Zr3TaC2N2 (R-3m) | r2SCAN | shear modulus μ: 184 GPa | Young's modulus: 449 GPa | Poisson's coefficient ν: 0.22 | ρ_calc: 8.74 g/cm³ | bulk modulus (K): 271 GPa | universal anisotropy: 0.16
YbAl3 (P63/mmc) | r2SCAN | shear modulus μ: 45 GPa | Young's modulus: 110 GPa [expt.: YbAl3 (Pm-3m): shear modulus 73.6 GPa (polycrystal, 295 K, resonant ultrasound spectroscopy), Young's modulus 174 GPa (polycrystal, hot-pressed, resonant ultrasound spectroscopy)]
Zr₂Ti₂BiSb (zirconium titanium bismuth antimonide) (I4mm) | r2SCAN | shear modulus μ: 42.3 GPa | Young's modulus: 113 GPa | Poisson's coefficient ν: 0.33 | ρ_calc: 7.92 g/cm³ | bulk modulus (K): 112 GPa | universal anisotropy: 1.6
Sc3AuN (Imma) | r2SCAN | shear modulus μ: 61.7 GPa | Young's modulus: 160 GPa | Poisson's coefficient ν: 0.29 | ρ_calc: 6.82 g/cm³ | bulk modulus (K): 129 GPa | universal anisotropy: 0.44
PdGe₂Si₂₁O₄₈ (C2) | r2SCAN | shear modulus μ: 36 GPa | Young's modulus: 81 GPa
LiN (Immm) | r2SCAN | shear modulus μ: 49.7 GPa | Young's modulus: 120 GPa | Poisson's coefficient ν: 0.21 | ρ_calc: 1.94 g/cm³ | bulk modulus (K): 67.0 GPa | universal anisotropy: 1.3
cubic dizirconium carbide | r2SCAN | shear modulus μ: 73 GPa | Young's modulus: 185 GPa
Cs₃As₂Cl₉ (P3̄m1) | r2SCAN+rVV10 | shear modulus μ: 10.5 GPa | Young's modulus: 26.3 GPa | Poisson's coefficient ν: 0.25 | ρ_calc: 3.49 g/cm³ | bulk modulus (K): 17.2 GPa | universal anisotropy: 0.16